Q: What does HSE06+SOC give for p-type carriers in Th₂N₂S (space group P-3m1)?
A: The 600 K Seebeck coefficient when doped to 1e+18 carriers per cubic centimeter is 694 μV/K, the 600 K Seebeck coefficient when doped to 1e+19 carriers per cubic centimeter is 495 μV/K, the 600 K Seebeck coefficient when doped to 1e+20 carriers per cubic centimeter is 297 μV/K and the 600 K Seebeck coefficient when doped to 1e+21 carriers per cubic centimeter is 106 μV/K.

Q: What does r2SCAN give for La₂YFe₃Si₆ (space group C2/m) (remark: without LO-TO splitting)?
A: The ω_max(Γ) is 387 cm^-1.

Task: estimate the r2SCAN result for TiNb₃Se₆ (space group P6₃22).
Answer: magnetic moment per atom 0.10 μB per atom

Task: estimate the HSE06 result for the Se_Ga defect in Ga₂GeSe (space group I-42d).
Answer: E(+/0) - E_VBM 0.24 eV, E_CBM - E(+/0) 0.96 eV, E(0/-) - E_VBM 0.56 eV and E_CBM - E(0/-) 0.64 eV

Task: estimate the r2SCAN+U result for MnZrNbO6 (space group P42nm).
Answer: effective mass of holes in the a–b plane 4.0 m_0 and mh* along c 10 m_0

Q: What does r2SCAN+rVV10 give for FeHfNS₂ (space group P3m1)?
A: The cell volume per atom is 17.4 Å³/atom.

Q: What does r2SCAN give for BeCdSn₂P₄ (space group I-4)?
A: The EFG Vzz (P) is -6.97 ×10²¹ V/m² and the asymmetry parameter η of the P EFG tensor is 0.75.

Task: estimate the r2SCAN result for Zr2Ir3PtSi4 (space group P-4m2) (remark: metallic, and in good metals electrons carry most of the heat).
Answer: Pugh's ductility index (B/G) 3.37, longitudinal sound velocity vL 5.23 km/s, shear wave velocity 2.41 km/s, mean sound speed 2.72 km/s, Debye temperature 323 K and κph,min 0.89 W/mK

Task: estimate the r2SCAN+U result for TlNiTcF₆ (space group Imma).
Answer: energy above the convex hull 110 meV/atom, density 5.67 g cm⁻³ and E_form (SOC) -2.157 eV atom⁻¹

Q: What does r2SCAN+U give for PbFeNpO₆ (space group P-31c)?
A: The cell volume per atom is 14.8 Å³/atom.

Task: estimate the r2SCAN result for the (101) facet of Ir₂NiSi (space group I4/mcm) (top layer Ir, then NiSi).
Answer: work function 5.11 eV

Measurements on NaClO3 (P213) find a C11 of 61.5 GPa (77 K, ultrasonic pulse superposition), a C12 of 14.1 GPa (single crystal, 293 K, ultrasonic) and a C44 of 12 GPa (single crystal, diffuse X-ray scattering).
Task: estimate the r2SCAN result for NaClO₃ (sodium chlorate) (space group P2₁3).
Answer: elastic constant C11 58.6 GPa, elastic constant C12 16.5 GPa and elastic constant C44 12.8 GPa